First-principles data

## TiSe5 (space group Cmcm)
r2SCAN+rVV10 results
volumetric mass density: 5.02 g/cm^3
decomposition energy ΔEd (compound minus competing phases): 5 meV atom⁻¹
energy of cohesion: 3.71 eV atom⁻¹
density of states at the Fermi level: 0.01 per eV per atom

## Sb3AsS6 (space group Pmc21)
HSE06 results
calculated direct band gap: 1.47 eV
calculated Eg (with SOC): 1.43 eV

## Pd4Zr3Ge4 (space group Immm)
r2SCAN results
CIELAB lightness L*: 76
CIELAB a* (+ red, − green): -1
colour coordinate b*: -1
C*: 1

## C10H22MgN4O16P4 (space group P-1)
r2SCAN+rVV10 results
electron effective mass for density of states calculations: 13 m_0
effective density of states in the conduction band at room temperature: 1.1e+21 per cm³
spacing of the two lowest CBs: 0.14 eV
hole eff. mass: 7.1 m_0
effective hole mass for density of states calculations: 8.0 m_0
valence band effective density of states Nv at room temperature: 5.7e+20 per cm³

## Cr2MoB4 (space group Immm)
r2SCAN results
resistivity × MFP, worst axis: 22.1 ×10⁻¹⁶ Ω m²

## C6H4Cl2CoN2 (space group Pnma)
r2SCAN+rVV10 results
formation energy relative to the convex hull: 253 meV atom⁻¹
energy of cohesion: 4.99 eV atom⁻¹
volumetric mass density: 1.93 g/cm^3

## Hf2TaS4Se2 (space group P3m1), Fe substituting for Ta, 1 in 4
PBEsol results
remark: doubtful: it includes the strain energy of another functional's geometry
energy of substitution: 1.98 eV

## VZnF6 (space group C2/m)
r2SCAN+U shifted to the HSE06 gap results
refractive index n (λ → ∞): 1.58
high-frequency dielectric constant: 2.51
refractive index n (λ = 589 nm): 1.61
optical birefringence (λ → ∞): 0.031
birefringence (λ = 589 nm): 0.033
reciprocal dispersive power: 35

## SrRh3Ge2 (space group Imma)
r2SCAN results
ΔHf: -0.76 eV atom⁻¹

## CuPSe4 (space group C2/c)
r2SCAN + spin-orbit coupling results
remark: The undoped crystal's own electrons and holes change the coefficient by 10 μV/K or more up to 10¹⁸ per cm³ at 600 K and up to 10²⁰ at 900 K, and the second set's often at heavier doping and lower temperature too. Those values, of which some even have their sign reversed, hang on the gap, and on giving electrons and holes the same relaxation time. r2SCAN usually makes a gap too narrow. HSE06 gives these bands a gap of 1.24 eV
Seebeck coefficient S of the undoped material in its most conductive direction at 600 K: -604 μV K⁻¹
Seebeck coefficient S of the undoped material in its most conductive direction at 900 K: -428 μV K⁻¹
undoped Seebeck coefficient along the second-best conducting direction at 600 K: -321 μV K⁻¹
undoped Seebeck coefficient along the second-best conducting direction at 900 K: -259 μV K⁻¹
Seebeck coeff. (intrinsic, 3rd most conductive direction, 600 K): 246 μV K⁻¹
Seebeck coeff. (intrinsic, 3rd most conductive direction, 900 K): 201 μV K⁻¹

## AgMn2InTe4 (space group I-42m)
r2SCAN+rVV10 results
elastic constant C11: 54.1 GPa
elastic constant C12: 38.1 GPa
elastic constant C13: 38.0 GPa
elastic constant C33: 52.3 GPa
elastic constant C44: 17.2 GPa
elastic constant C66: 17.2 GPa

## W2AgBaO8 (space group P-1)
r2SCAN results
ΔHf: -2.20 eV atom⁻¹

## TaGe (space group P-6m2)
HSE12s+SOC results
calculated energy gap: 0.00 eV

## Nb2Mo2Mn8InAlSn2 (space group P4/mmm)
r2SCAN results
total magnetic moment per atom: 1.38 μ_B/atom

## TiPoO4 (space group Cmc21)
HSEsol results
total magnetic moment per atom: 0.00 μ_B/atom

## BaCo2Cu (space group Cm)
HSE06 results
total magnetic moment per atom: 1.01 μ_B/atom

## Zr2TiWS8 (space group C2/m)
HSEsol results
near-Fermi-level density of states (DOS, window half-width ≈ 0.4 eV): 0.294 states/eV per atom

## LaAu2In2 (space group I4/mmm), (001) surface, ending in half a plane of Au over 2 In
r2SCAN results
WF: 4.58 eV

## CoAuMnGe (space group F-43m), cell parameters taken from MnRhCoGe
PBEsol+DMFT results
calculated energy gap: 0.00 eV

## YMg2Ni9 (space group R-3m), neutral Ni vacancy, site 6c at 0 0 0.33, Ni-rich
r2SCAN results
unrelaxed E_form: 1.11 eV
change in total magnetization: -0.4 Bohr magnetons

## Ga9Zn2Ba3 (space group Immm)
r2SCAN results
orbital-resolved DOS at EF for Ba 5d (eV⁻¹ per Ba atom): 0.43
orbital-resolved DOS at EF for Zn 3d (eV⁻¹ per Zn atom): 0.009
orbital-resolved DOS at EF for Ga 4s (eV⁻¹ per Ga atom): 0.075
orbital-resolved DOS at EF for Ga 4p (eV⁻¹ per Ga atom): 0.31

## Mo2WReNb8 (space group C2/m)
MACE-MPA-0 (machine-learned potential) results
ΔHf: -0.13 eV atom⁻¹

## zinc orthostannate (010) [spinel (110)]/boron arsenide (110)
r2SCAN+rVV10 results
work of separation: 2.69 J/m2
smallest cross-interface atomic separation: 1.40 Å
interface dipole (ID): -0.97 eV

## Mg2MnC3N6 (space group P-3m1)
HSE06 results
calculated energy gap: 4.13 eV

## Y2MgPtO6 (space group P21/c)
r2SCAN shifted to the HSE06 gap results
energy at which direct absorption first reaches 1 per micrometre: 4.17 eV
calculated energy difference ΔE (absorption onset minus band gap): 0.21 eV
energy at which direct absorption first reaches 10 per micrometre: 4.54 eV
direct optical absorption coefficient α at λ = 589 nm: 0.00 per μm
ideal solar conversion efficiency of a 0.5 micron thick PV cell without phonon-assisted absorption: 0.0 %

## ordered CsSi0.5Ge0.5H3 (space group Pm), cell parameters taken from Rb2SiGeH6
r2SCAN results
softest optical mode frequency at q = 0 (negative if unstable): 36.97 cm-1
orientationally averaged electronic relative permittivity εr,∞: 3.661
n∞ (orientational average): 1.913

## rutile FeF2 (space group P42/mnm)
r2SCAN+D3 results
remark: D3 may have made this false
orientation-averaged shear modulus G: 34.8 GPa
isotropic modulus of elasticity E: 94.8 GPa
polycrystalline Poisson's ratio ν: 0.361
single-crystal elastic constant C11: 128 GPa
single-crystal elastic constant C12: 103 GPa
single-crystal elastic constant C13: 97.7 GPa
experiment: C11 126.5 GPa (1.5 K), C12 92.75 GPa (298 K), C13 88.81 GPa (298 K)

## CuAl2-type Fe2B
r2SCAN+D3 results
ΔHf: -0.26 eV atom⁻¹
experiment: formation enthalpy -71 kJ/mol, or -0.245 eV/atom

## AlCr3Ta2 (space group R-3m)
r2SCAN results
ΔHf: -0.07 eV atom⁻¹

## AuPt3Ca2 (space group R-3m)
PET-OMat-S (machine-learned potential) results
single-crystal elastic constant C44: 38.62 GPa
Poisson's ratio (Voigt–Reuss–Hill average): 0.322
longitudinal acoustic velocity (polycrystalline average): 3.792 km/s
speed of sound (shear waves, polycrystal): 1.945 km/s
Debye temperature (elastic): 240.1 K

## P63/mmc LiO(0001) on Fm-3m Li2O(111)
r2SCAN+rVV10 results
work of separation: 1.11 J/m2
smallest cross-interface atomic separation: 1.85 Å
interface dipole (ID): -0.666 eV

## Mg3Si2 (space group P4/mbm), Ge(Si) center, site fraction 1/16
WC results
near-Fermi-level density of states (DOS, window half-width ≈ 0.4 eV): 0.287 states/eV per atom